Simulation summary

Formula & Functional & Band gap at 300 K in r2SCAN+rVV10 [eV] & experiment \\
\hline
greenockite (cadmium(II) sulfide) & r2SCAN & 1.40 & band gap 2.5 eV \\